Calculated properties

When K2TiOF4 [P4mm] is calculated with r2SCAN+rVV10, an upper bound, the energy gain from the polar distortion is 1.7 meV per atom and the barrier height ΔE for switching the polarization from +P to −P is 1.7 meV per atom.

When LuNiAs (lutetium nickel arsenide) [F-43m] is calculated with r2SCAN+rVV10, the ΔH_f is -1.0 eV/atom.

When scheelite-type calcium selenate is calculated with HSE06@PBE, the theoretical E_g (direct) is 5.505 eV.

We ran DFT (PBEsol) on ordered Ga0.5Al0.5Sb [P-4m2] (under 6 GPa pressure) and found that its lowest Γ-point phonon frequency excluding acoustic modes (imaginary reported as negative) is 34.32 cm⁻¹, its lattice thermal conductivity at room temperature, averaged over x, y and z is 17.17 W/(m K), its lattice thermal conductivity κ_⊥ (normal to c) at room temperature is 17.51 W/(m K), its c-axis κ_lat at room temperature is 16.49 W/(m K) and its orientation-averaged phonon thermal conductivity at room temperature for isotopically pure material is 17.42 W/(m K).

When TlBiSI2 [P2_1/m] is calculated with rev-vdW-DF2, the theoretical minimum vertical gap of the isolated monolayer minus its band gap is 0.00 eV, the monolayer ionization potential is 6.35 eV, the vacuum level offset ΔE_vac between the two sides of an isolated layer is 0.00 eV, the theoretical bandgap difference ΔE_g (isolated layer minus bulk crystal) is 0.11 eV and the areal magnetization of an isolated monolayer is 0 μB per nm².

We ran PBEsol, from the optical spectrum on YRu2P2 (yttrium ruthenium phosphide) [I4/mmm] (wavelength: 633, thickness: 10) and found that its Drude plasma frequency is 4.36 eV.

When HgMnBr4 (mercury manganese bromide) [R-3m] is calculated with r2SCAN+U+rVV10 (remark: the magnetic order is undecided), the largest local moment is 4.59 Bohr magnetons, the saturation magnetization is 0.34 T and the energy gain of the FM state over the most stable alternative spin configuration is 0.0 meV per magnetic atom.

When the Nb-Sn compound Nb2Sn [Cmcm] is calculated with r2SCAN meta-GGA, the D_calc is 8.73 g/cm³, the energy relative to competing phases is 208 meV per atom, the cohesion energy is 5.34 eV/atom and the density of states at the Fermi level is 0.56 per eV per atom.

When zincblende beryllium sulphide is calculated with DFT (PBE), the V/N is 15 Å³ per atom.

When ScNi3 [P63/mmc] is calculated with r2SCAN meta-GGA, the V/N is 13 Å³ per atom.

When ZrTaRu2 [Fm-3m] is calculated with r2SCAN meta-GGA, the V/N is 16 Å³ per atom.

We ran r2SCAN meta-GGA on HfSiC2 [R3m] (+2% [0001] uniaxial strain) (remark: doubtful) and found that its CBM effective mass is 0.63 m_e.

When LaPd [Cmcm] is calculated with PBEsol with the coupling to phonons, the linear specific heat coefficient is 4.64 mJ/(mol K²).

We ran DFT (PBE) on scandia [R-3c] and found that its theoretical band gap E_g is 4.1 eV. When Sc2O3 (Ia-3) is measured, the band gap is 6.3 eV.

We ran a test of r2SCAN's magnetic order (no splitting calculated) on monoclinic wolframite-type copper(II) tungstate and found that its average altermagnetic spin splitting (HSE06) is 0.000 eV.

When the Na-Sr-Pt compound NaSrPt2 [P-6m2] is calculated with r2SCAN+rVV10, the V/N is 25 Å³ per atom.